Calculated properties

At the HSE06 level, NaCN phase III(010) (NaCN-terminated, with NaCN beneath, from the bulk band edges) shows a surface ionization energy of 7.74 eV. According to r2SCAN+rVV10 shifted to the HSE06 gap, Na₂BaPuBr₈ [P2/m, monoclinic] has a refractive index at 589 nm (at 32° from c) of 1.88, a refractive index at 589 nm (at 34° from a) of 2.01 and a refractive index at 589 nm (along b) of 2.05. According to r2SCAN+rVV10 shifted to the HSE06 gap, LiBaLaBr₆ [P3̄1c, trigonal] has a refractive index at 589 nm (across c) of 1.81 and a refractive index at 589 nm (along c) of 1.79. According to r2SCAN, BaSrAuZn [Amm2, orthorhombic] has a bulk modulus of 29 GPa. According to PBEsol, MgNi₅As₂ [Immm, orthorhombic] has a formation energy of -0.29 eV/atom. At the r2SCAN level, ZrB2 on diamond(111) shows an interface energy of 3.63 J/m². According to r2SCAN, InAl2SnS6 [C2/c] has a theoretical band gap with spin-orbit coupling of 0.00 eV. According to r2SCAN+rVV10 with HSE06 band edges, the point defect N_Te in tetradymite (Bi₂Te₂S) [R3̄m, rhombohedral] has a transition level above valence band (0/-1) of 0.00 eV and a transition level below conduction band (0/-1) of 0.78 eV. According to r2SCAN+rVV10, GeBiS [C2/m, monoclinic] has a lattice constant a of 14.73 Å, a lattice constant b of 3.343 Å, a lattice constant c of 7.131 Å, a density of 6.456 g/cm³, a mean distance to the nearest neighbour of 2.425 Å and a β of the conventional cell of 113.2 °. According to r2SCAN with HSE06 band edges, O vacancy in cubic Sc2O3 [Ia-3] has a transition level above valence band (-1/-2) of 5.55 eV and a transition level below conduction band (-1/-2) of 0.14 eV. At the r2SCAN level, corundum-type In₂S₃ shows a Frohlich binding (hole) of 48 meV and a Frohlich binding (electron) of 17 meV. At the r2SCAN+rVV10 with HSE06 band edges level, the point defect Ni_Mo in MoO₃-II [P2₁/m, monoclinic] shows a zero phonon line (electron capture at charge +1) of 2.11 eV, a relaxation energy (electron capture at charge +1) of 0.66 eV, a mean phonon energy (electron capture at charge +1) of 88 meV, a lower bound on the Huang Rhys factor (electron capture at charge +1) of 7.5, a classical barrier to nonradiative capture (electron capture at charge +1) of 0.80 eV and an emission peak if radiative (electron capture at charge +1) of 1.45 eV. At the r2SCAN+rVV10 level, NaCaRhCl₆ [P3̄1c, trigonal] shows a quadrupole coupling size (Ca) of 1.43 MHz, a highest NQR line (Ca) of 0.307 MHz, a field gradient Vzz (Rh) of -0.131 ×10²¹ V/m², a field gradient's asymmetry (Rh) of 0.00, a field gradient Vzz (Cl) of 18.4 ×10²¹ V/m² and a field gradient's asymmetry (Cl) of 0.35. In the lab, unstrained MoB (I41/amd) shows a volume of 10.23 Å³/atom (diffraction). At the PBEsol level, beta-MoB (-0.5% biaxial strain parallel to (010)) shows a volume of 10.1 Å³/atom. At the r2SCAN+rVV10 level, a randomly substituted solid solution of Cd₀.₈₆₁Pb₀.₁₃₉Se [P6₃mc, hexagonal] shows a mixing energy of 31.4 meV/atom, an interaction parameter of 0.525 eV per shared site, a density of 5.77 g/cm³ and a volume above Vegard's law of 0.1 %. At the r2SCAN+U shifted to the HSE06 gap level, Fr₂TlFeO₄ [I4̄, tetragonal] shows a theoretical onset above band gap of 0.13 eV, an onset of direct absorption at 10 per μm of 2.92 eV, a direct absorption at 589 nm of 0.00 per μm and an efficiency of an ideal solar cell 0.5 μm thick by direct absorption of 8.1 %. According to r2SCAN, MgPt₅P [P4/mmm, tetragonal] has a percent change of axes for 1 percent of volume (a) of 0.32 and a percent change of axes for 1 percent of volume (c) of 0.37. According to HSE06, Ba₇Rh(BO₃)₆ [R3̄, rhombohedral] has a sizes of the largest moments within atomic spheres (Rh) of 0.58 μB. According to r2SCAN, U₄Os₇Si₆ [Im3̄m, cubic] has a magnetic moment of 0.00 μB/atom. According to r2SCAN+rVV10, La2Te5O13 [P-1] has an energy above hull of 15 meV/atom, a cohesive energy of 4.78 eV/atom, a density of 5.67 g/cm³ and a formation energy with spin-orbit coupling of -1.871 eV/atom. At the r2SCAN level, ScFe₂NiC [P4/mmm, tetragonal] shows a bulk modulus of 156 GPa. At the r2SCAN-L level, TiGe [P213] shows a volume of 16.4 Å³/atom. At the HSE06 level, LiZnSbO4 [I-4] (remark: doubtful) shows a hole mass (harmonic mean over directions) of 1.611 m_e. At the r2SCAN with HSE06 band edges level, the point defect V_Sr in Sr₉Cu₂Zn₄O₁₄ [C2/m, monoclinic] (lattice site 4i, frac. coords [0.19, 0, 0.07]) (remark: further charges may be stable) shows a transition level above valence band (-1/-2) of 1.41 eV and a transition level below conduction band (-1/-2) of 2.22 eV.